Calculated properties

At the r²SCAN+rVV10 level, SbAsSe3 (space group Pnma) shows a hydrostatic pressure coefficient of the energy gap of -27.2 meV/GPa, a theoretical derivative of the band gap with respect to ln V of 0.82 eV, a theoretical rate of change of the minimum vertical gap with the natural logarithm of volume of 1.18 eV and a hydrostatic bulk modulus of 30.1 GPa.

According to GGA-PBEsol, ScTaN2O (space group Ima2, No. 46) has a lowest q = 0 optical phonon frequency ν_opt (minus sign if imaginary) of 35.11 cm⁻¹.

At the r²SCAN level, LaPdAs (space group P6_3/mmc, No. 194) shows a lowest q = 0 optical phonon frequency ν_opt (minus sign if imaginary) of 33.34 cm⁻¹.

According to r²SCAN+U, layered perovskite Rb2NiF4 (300 K) has an ω at 50% κph accumulation (100 nm grains) of 58 cm⁻¹ and an ω at 90% κph accumulation (100 nm grains) of 237 cm⁻¹.

According to HSE, YCrI6 (space group C2, No. 5) has a theoretical smallest valence-to-conduction band separation at the same k-point of 2.11 eV and a theoretical Eg (with SOC) of 1.65 eV.

At the HSE level, Cs2CdGeTe4 (space group I-42m) shows a theoretical smallest valence-to-conduction band separation at the same k-point of 1.87 eV and a theoretical Eg (with SOC) of 1.13 eV.

At the r²SCAN level, CsKCrO4 (space group P2_1/m, No. 11) shows a ΔE_hull of 15 meV/atom, a cohesive energy per atom of 4.48 eV/atom and a mass density of 3.58 g/cm3.

At the HSE level, Li2SiS3 (space group Cmc21) shows a theoretical smallest valence-to-conduction band separation at the same k-point of 4.35 eV.

At the r²SCAN+U level, NiIrO4 (space group P2/c, No. 13) shows a shortest Ir–O distance of 1.86 Å and a shortest Ni–O distance of 2.00 Å.

As measured, MgZn2Se3 (alloy, P63mc) has a thermal conductivity of 2.287 W/(m K) (295 K, photopyroelectric calorimetry). At the GGA-PBEsol level, MgZn2Se3 (space group I-4m2, No. 119) shows a lowest q = 0 optical phonon frequency ν_opt (minus sign if imaginary) of 58.11 cm⁻¹, an average high-frequency dielectric constant of 6.394, a direction-averaged lattice contribution to the thermal conductivity at room temperature of 11.86 W/(m·K), a lattice thermal conductivity κ⊥ (normal to c) at room temperature of 13.23 W/(m·K), an average lattice thermal conductivity of the isotopically pure crystal at room temperature of 12.36 W/(m·K) and a long-wavelength refractive index n∞ averaged over polarisation directions of 2.529.

At the r²SCAN level, CsRbCO3 (space group C2/c, No. 15) shows a ΔE_hull of 0.0 meV/atom, a cohesive energy per atom of 4.81 eV/atom and a mass density of 4.05 g/cm3.

At the HSE level, La2MgH8 (space group Immm, No. 71) shows a theoretical smallest valence-to-conduction band separation at the same k-point of 3.08 eV and a theoretical Eg (with SOC) of 2.15 eV.

At the r²SCAN level, BaCu6Sn2 (space group P4/mmm, No. 123) shows a volume-normalized absorption cross section of a small nanosphere in water (400–700 nm) of 23 μm²/μm³ and a volume-normalized absorption cross section of a small nanosphere in water (700–1350 nm) of 5.7 μm²/μm³.

According to r²SCAN with HSE06 band edges, the V(Zn) defect in BaLa2ZnO5 (space group I4/mcm, No. 140) (defect formation energy minimized over growth conditions) (remark: further charges may be stable) has a defect formation energy at the valence band maximum (q = +2) of 1.22 eV, a defect formation energy at the valence band maximum (q = 0) of 2.84 eV and a defect formation energy at the valence band maximum (q = -2) of 4.81 eV.

According to r²SCAN+U, MnFe3(PO4)4 (space group Pc, No. 7) has a 3d orbital population per Mn atom (occupied states) of 4.9, a barycentre of the filled part of the Mn 3d band referenced to the valence band edge Ev of -3.24 eV, a 3d orbital population per Fe atom (occupied states) of 5.6, a barycentre of the filled part of the Fe 3d band referenced to the valence band edge Ev of -5.91 eV, a 3p orbital population per P atom (occupied states) of 1.0 and a barycentre of the filled part of the P 3p band referenced to the valence band edge Ev of -5.34 eV.

According to HSE, KSmP2S7 (space group P2_1/c, No. 14) (remark: 4f levels left out) has a theoretical smallest valence-to-conduction band separation at the same k-point of 3.76 eV.

Measurements on unstrained TaCo2Al (Fm-3m) find an ordered moment of 0.75 μB (for Co). At the r²SCAN level, TaCo2Al (space group Fm-3m, No. 225) (-0.5% (001) biaxial strain) shows a near-Fermi-level density of states (DOS, window half-width ≈ 0.2 eV) of 0.202 states/eV per atom, an average band velocity magnitude at EF of 4.845 10⁵ m/s, a spin polarisation near the Fermi level of 100 %, a max. atomic spin moment ms of 1.161 μB, a strain-induced change in total energy of 0.786 meV/atom and a mean biaxial stress (tension positive) of -1.780 GPa.

At the r²SCAN level, Ca2LaYS4 (space group P2/m, No. 10) shows an energy width ΔE of the hyperbolic window of 0.00 eV and a mean ε2 over 800–2500 nm (interband only, no Drude term) of 3.2.

At the r²SCAN level, CsTaN2 (space group I-42d, No. 122) shows an unsigned quadrupole coupling constant (QCC) of Ta of 164 MHz, a max. NQR freq. (Ta) of 35.1 MHz, a main component Vzz of the EFG tensor at N of -2.16 ×10²¹ V/m², a η of the EFG at N of 0.12, an unsigned quadrupole coupling constant (QCC) of N of 1.07 MHz and a max. NQR freq. (N) of 0.832 MHz.

At the r²SCAN+SOC level, Ta3TeBr4Cl3 (space group P3m1, No. 156) shows a valence-band spin splitting Δv of 21 meV, a k-linear spin-splitting coefficient of the valence band of 0.12 eV Å, a conduction-band spin splitting Δc of 9 meV and a conduction band spin splitting parameter αc of 0.11 eV Å.

According to r²SCAN, ScZnSi (space group P63/mmc) has a shortest Zn–Si distance of 2.38 Å and a shortest Sc–Zn distance of 2.91 Å.

At the r²SCAN level, BaZnOSe (space group P3m1, No. 156) shows an electron effective mass of 0.22 m₀.

According to r²SCAN+U, tungsten dioxide (WO2) (space group P4_2/mnm, No. 136) has a theoretical bandgap energy of 0.00 eV.

At the PET-OMat-S (machine-learned potential) level, LaNiO4 (space group P-1, No. 2) (+2% strain applied along the [001] axis) shows a lowest q = 0 optical phonon frequency ν_opt (minus sign if imaginary) of 98.07 cm⁻¹.

At the r²SCAN level, La6AgAu5 (space group Immm, No. 71) shows an energy width ΔE of the hyperbolic window of 0.00 eV and a mean ε2 over 800–2500 nm (interband only, no Drude term) of 24.

At the HSE06+SOC level, the junction between MgxZn1−xO (x = 0.25) and ZnO on a (0001) Mg0.25Zn0.75O substrate shows a CBM of ZnO relative to Mg0.25Zn0.75O of -0.362 eV, a theoretical energy gap of Mg0.25Zn0.75O of 3.037 eV and a theoretical energy gap of ZnO of 2.472 eV.

At the r²SCAN+rVV10 level, C15H16N2 (space group P-1, No. 2) shows a modulus of rigidity of 5.0 GPa, a Young's modulus of 13.2 GPa, a Poisson coefficient of 0.31, a mass density of 1.28 g/cm3, a hydrostatic bulk modulus of 11.1 GPa and a universal anisotropy factor AU of 2.0.

At the r²SCAN level, Cs(NH3)NH2 (space group Pnma) shows a ⟨q_Bader⟩(Cs) of 0.85 e, a ⟨q_Bader⟩(N) of -1.27 e and a ⟨q_Bader⟩(H) of 0.34 e.

At the r²SCAN+rVV10 level, r-boron nitride (space group R3m, No. 160) (remark: doubtful) shows a harmonic average of the effective mass of holes over crystal directions of 0.925 m₀.

According to r²SCAN+U+rVV10, Fe(NH3)2C2O4 (space group C2/c, No. 15) has a mean phonon frequency ⟨ω⟩ for Fe atoms of 192 cm⁻¹, a mean phonon frequency ⟨ω⟩ for C atoms of 958 cm⁻¹, a mean phonon frequency ⟨ω⟩ for O atoms of 495 cm⁻¹, a mean phonon frequency ⟨ω⟩ for N atoms of 544 cm⁻¹ and a mean phonon frequency ⟨ω⟩ for H atoms of 1718 cm⁻¹.

At the r²SCAN+rVV10 level, GaSe(0001) [P-6m2] on top of Ba3W2O9(11-23) [R-3c] shows a W_sep of 0.234 J/m^2, a shortest interfacial contact distance of 2.93 Å and an interface dipole of -0.0457 eV.

According to r²SCAN, cubic titanium monocarbide (300 K) has a phonon frequency below which 50% of the heat is carried of 208 cm⁻¹ and a phonon frequency below which 90% of the heat is carried of 373 cm⁻¹.